Calculated properties

CdZnSeS (P3m1) / HSE06 hybrid DFT / theoretical band-gap energy: 2.29 eV; vs experimental value: Cd0.5Zn0.5S0.5Se0.5 (wurtzite, P63mc): band gap = 2.43 eV (film, 300 K, optical transmission)
cubic EuAg5 (F-43m) / DFT-LDA / theoretical band-gap energy: 0.00 eV
rhombohedral CoCu (R-3m), at a pressure of 10 GPa / r2SCAN+SOC / theoretical band-gap energy: 0.00 eV
cubic Fr2NaPuCl6 (Fm-3m) / HSE06 hybrid DFT / theoretical band-gap energy: 3.77 eV
orthorhombic LaRhPtAl5 (Imm2) / r2SCAN meta-GGA / theoretical band-gap energy: 0.00 eV
orthorhombic ordered Mg0.25Zn0.75Se0.5Te0.5 (Cmm2) / r2SCAN0 / theoretical band-gap energy: 2.99 eV
monoclinic Ba2SnSbAs (P21/m) / HSE06 hybrid DFT / theoretical band-gap energy: 0.30 eV
monoclinic NiAsF (P21) / HSE06 hybrid DFT / theoretical band-gap energy: 0.69 eV
tetragonal Y2ScPt9 (P4/mmm) / r2SCAN meta-GGA / theoretical band-gap energy: 0.00 eV
rhombohedral perovskite KNbO3 / DD-PBE0 / theoretical band-gap energy: 3.86 eV
B20 MnSi / v2-sregTM / theoretical band-gap energy: 0.00 eV; vs experimental value: band gap = 0 eV (a metal, no gap)
BaHgP (P63/mmc) / HSE06 hybrid DFT / theoretical band-gap energy: 0.00 eV
β-HgS / HSE06 hybrid DFT / theoretical band-gap energy: 0.39 eV; vs experimental value: HgS (F-43m): optical gap = 0.54 eV (film, absorption edge from transmission and reflection)
tetragonal Ca11(CN2)2N6 (P42/mnm) / HSE06 hybrid DFT / theoretical band-gap energy: 1.63 eV
Ag2B2TeS3 (C2) / r2SCAN meta-GGA / theoretical band-gap energy: 1.52 eV
VMo2, (010) film, t_film ≈ 11 Å, surface ∥ parent {110}_cubic / rMS-RPBEl / theoretical band-gap energy: 0.00 eV